compound & symmetry & system & theory & remark & result & observed \\
\hline
La6Ag2Zn & P-3m1 & - & DFT-r2SCAN & - & spectral width of the indefinite-permittivity range 0.00 eV; ⟨ε$_2$^inter⟩ (800–2500 nm) 42 & - \\
IrRh$_2$Cr & Ama2, no. 40 & - & DFT-r2SCAN & - & minimum chromium–iridium bond distance d$_{min}$ 2.65 Å; minimum chromium–rhodium bond distance d$_{min}$ 2.65 Å & - \\
lutetium tantalate & P2$_1$/c, no. 14 & - & DFT-r2SCAN & - & modulus of the tantalum nuclear quadrupole coupling e²Qq/h 853 MHz; max. NQR freq. (Ta) 165 MHz & - \\
MgV2O6 & C2/m & - & AM05 & doubtful: this method may have relaxed the cell to another structure than the given one & volume per atom 13.5 Å3/atom & volume 11.28 Å³/atom (diffraction) \\
CsO8P2Ta(001) surface & #12 & terminated by a half-occupied layer of Cs over O, from the bulk band edges & DFT-r2SCAN & - & CBM depth below vacuum 1.84 eV & - \\
ScBiTe$_3$ & R3m, no. 160 & Mg$_{Sc}$ & DFT-HSE06 & - & (−/0) charge transition level above the VBM 0.00 eV; (−/0) charge transition level below the CBM 1.29 eV & - \\
rock-salt NaF & Fm-3m & +0.8% biaxial strain in the (001) plane & HSE06@PBE & - & calculated smallest valence-to-conduction band gap at the same k-point 8.430 eV & unstrained NaF (Fm-3m): band gap 11.0 eV \\
Sr3Ga3Si2SbO14 & P321 & Pb substituting for Ga, 1 in 6 & AM05 & - & cell spin magnetic moment 1 μ_B; largest single-site spin moment (m$_{max}$) 0.237 μ_B & - \\